{"compound": "AgGaIBr₃", "space_group": "P1", "method": "r2SCAN+rVV10", "ratio of bulk modulus to shear modulus": 2.73, "longitudinal sound velocity vL [km s⁻¹]": 2.04, "shear wave velocity [km s⁻¹]": 1.01, "mean sound velocity vm [km s⁻¹]": 1.14, "Debye temperature (ΘD) [K]": 106, "theoretical minimum κL [W m-1 K-1]": 0.22}
{"compound": "Sb₄AsTe₇", "space_group": "P3̄m1", "method": "r2SCAN+rVV10", "plasma energy ħω_p [eV]": 2.12, "√⟨v_F²⟩ [×10⁵ m/s]": 3.67, "ρ0λ product [×10⁻¹⁶ Ω m²]": 44.9, "minimum plasma frequency [eV]": 1.45, "maximum Drude plasma frequency [eV]": 2.39, "ρλ product along the best axis [×10⁻¹⁶ Ω m²]": 37.8}
{"compound": "Sc3CuO", "space_group": "Cmcm", "system": "+2% uniaxial strain along [100], other dimensions held", "method": "DFT-PBEsol", "theoretical bandgap [eV]": 0.00}
{"compound": "Nb₃Te₄(101̄0) deposited on InGaP₂(001) [zincblende (100)]", "method": "r2SCAN+rVV10 with HSE06 band edges", "remark": "this method failed a lab check: a barrier's change between two metals on one substrate", "n-type Schottky barrier height [eV]": 1.20, "p-type Schottky barrier height [eV]": 0.58}
{"compound": "MgZn₃Pt₂O₈", "space_group": "Cmm2", "method": "DFT-r2SCAN", "ΔHf [eV atom⁻¹]": -1.42}
{"compound": "InGa₂Sn₂", "space_group": "P4/mbm", "method": "DFT-r2SCAN", "ρ_calc [g/cc]": 6.80}
{"compound": "amorphous Ta65Hf35 oxide", "method": "r2SCAN+rVV10", "remark": "a learned potential made the glass; this method failed its lab check; its conductivities tend to be low", "vibrational thermal conductivity at 600 K in the Allen–Feldman model [W m-1 K-1]": 0.820}
{"compound": "In₂AlN₃(110)", "space_group": "Cmc2₁", "system": "terminated by N over In, from the bulk band edges", "method": "DFT-r2SCAN", "surface electron affinity [eV]": 4.31}
{"compound": "germanium nitride", "space_group": "P31c", "method": "an optimally tuned hybrid (PBE-based, with a spin-orbit correction)", "theoretical direct–fundamental bandgap difference (optimally tuned hybrid functional) [eV]": 0.05}
{"compound": "Cu3Au-type ScPt₃", "experiment": "volume 15.50 Å³/atom (diffraction)", "method": "rev-vdW-DF2", "V/N [Å³/atom]": 15.8}
{"compound": "amorphous lanthanum hafnium oxynitride (Hf/(La+Hf) = 0.41, N/(N+O) = 0.28)", "method": "r2SCAN with HSE06's shift", "remark": "a learned potential made the glass", "theoretical Eg (Tauc) [eV]": 3.492, "index of refraction at 633 nm": 2.278}
{"compound": "CaSc₂S₄", "space_group": "Pnma", "method": "GW (G0W0 from r2SCAN)", "theoretical bandgap [eV]": 2.82}